Calculated properties

DFT (r2SCAN) run on Rb2Pd3US6 (Fmmm) finished: computed E_g (direct) = 0.29 eV, computed energy gap including spin-orbit interaction = 0.08 eV
hybrid DFT (HSE06) run on HgCr2P4O14 (P-1) finished: computed E_g (direct) = 3.56 eV, computed energy gap including spin-orbit interaction = 3.28 eV
hybrid DFT (HSE06) run on ordered Ba0.5Ca0.5Al2O4 (Imm2) finished: computed E_g (direct) = 6.68 eV, computed energy gap including spin-orbit interaction = 6.34 eV
hybrid DFT (HSE06) run on KAg2MoBr8 (P-1) finished: computed E_g (direct) = 0.63 eV
hybrid DFT (HSE06) run on C6H2PO2F5 (P2_1) finished: computed E_g (direct) = 5.11 eV, computed energy gap including spin-orbit interaction = 5.05 eV
DFT (r2SCAN) run on RhYLa2O6 (P2_1/c) finished: computed E_g (direct) = 2.23 eV
hybrid DFT (HSE06) run on In2Te2Se (I4_1md) finished: computed E_g (direct) = 1.91 eV, computed energy gap including spin-orbit interaction = 1.75 eV, computed min. direct gap (incl. SOC) = 1.75 eV
hybrid DFT (HSE06) run on lanthanum tungsten nitride (P4mm) finished: computed E_g (direct) = 0.63 eV, computed energy gap including spin-orbit interaction = 0.08 eV, computed min. direct gap (incl. SOC) = 0.49 eV [experiment: LaWN3 (R3c): smallest direct gap 2.2 eV (powder), band gap 1.2 eV (powder)]
hybrid DFT (HSE06) run on ThCeS4 (P4/mmm) finished: computed E_g (direct) = 1.81 eV, computed energy gap including spin-orbit interaction = 1.56 eV, computed min. direct gap (incl. SOC) = 1.68 eV
hybrid DFT (HSE06) run on Eu4LiB3N6 (Im-3m) finished: computed E_g (direct) = 1.12 eV
r²SCAN+U run on RbFeSe2O8 (P321) finished: computed E_g (direct) = 2.56 eV
hybrid DFT (HSE06) run on PaHCl6 (P-1) finished: computed E_g (direct) = 4.12 eV, computed energy gap including spin-orbit interaction = 3.91 eV, computed min. direct gap (incl. SOC) = 3.94 eV
r²SCAN+U run on CeCsBr4 (Cmcm) finished: computed E_g (direct) = 2.11 eV
r²SCAN+U run on NiPd2O2(SeO4) (C2/c) finished: computed E_g (direct) = 0.47 eV
hybrid DFT (HSE06) run on trigonal hafnium molybdate (P-31c) finished: computed E_g (direct) = 4.76 eV
r²SCAN+rVV10 run on Cs3LaTm2Se6 (C2/m) (remark: 4f levels left out) finished: computed E_g (direct) = 2.58 eV
hybrid DFT (HSE06) run on RaCo2As2O8 (R-3) finished: computed E_g (direct) = 4.08 eV, computed energy gap including spin-orbit interaction = 3.67 eV
hybrid DFT (HSE06) run on silver trifluoride (P6_122) finished: computed E_g (direct) = 2.29 eV, computed energy gap including spin-orbit interaction = 2.04 eV
hybrid DFT (HSE06) run on Ag2LaKSb2 (P-3m1) finished: computed E_g (direct) = 1.29 eV, computed energy gap including spin-orbit interaction = 0.00 eV
r²SCAN+rVV10 run on C14H18N2OS (P-1) finished: computed E_g (direct) = 3.51 eV
hybrid DFT (HSE06) run on C19H24N4O2 (P1) finished: computed E_g (direct) = 4.94 eV, computed energy gap including spin-orbit interaction = 4.86 eV
hybrid DFT (HSE06) run on monoclinic dysprosium oxide (remark: 4f levels left out) finished: computed E_g (direct) = 5.75 eV [experiment: Dy2O3 (Ia-3): band gap 4.9 eV]
r²SCAN+rVV10 run on rucklidgeite (PbBi2Te4) (R-3m) finished: computed E_g (direct) = 0.78 eV, computed energy gap including spin-orbit interaction = 0.09 eV [experiment: band gap 0.23 eV (an indirect gap, at 17 K, by angle-resolved photoemission, on a single crystal)]
DFT (r2SCAN) run on SnY2BaSe6 (Pnnm) finished: computed E_g (direct) = 0.88 eV
hybrid DFT (HSE06) run on UNa2S3 (C2/m) finished: computed E_g (direct) = 2.41 eV
hybrid DFT (HSE06) run on strontium azide (Fddd) finished: computed E_g (direct) = 5.00 eV
hybrid DFT (HSE06) run on Na2Ba6Si4O15 (P21/c) finished: computed E_g (direct) = 6.02 eV, computed energy gap including spin-orbit interaction = 5.93 eV
hybrid DFT (HSE06) run on CaBi2InO6 (R3) finished: computed E_g (direct) = 1.35 eV, computed energy gap including spin-orbit interaction = 0.71 eV
hybrid DFT (HSE06) run on C18H20N2O14S2 (P-1) finished: computed E_g (direct) = 2.34 eV, computed energy gap including spin-orbit interaction = 2.34 eV
hybrid DFT (HSE06) run on Sr3Te2O9 (P6_3/mmc) finished: computed E_g (direct) = 4.30 eV, computed energy gap including spin-orbit interaction = 4.30 eV, computed min. direct gap (incl. SOC) = 4.30 eV
hybrid DFT (HSE06) run on Ba4B11O20F (Cmc2_1), at the r2SCAN geometry finished: computed E_g (direct) = 6.69 eV
hybrid DFT (HSE06) run on Cd3CsBr7 (C2/m) finished: computed E_g (direct) = 3.03 eV, computed energy gap including spin-orbit interaction = 2.99 eV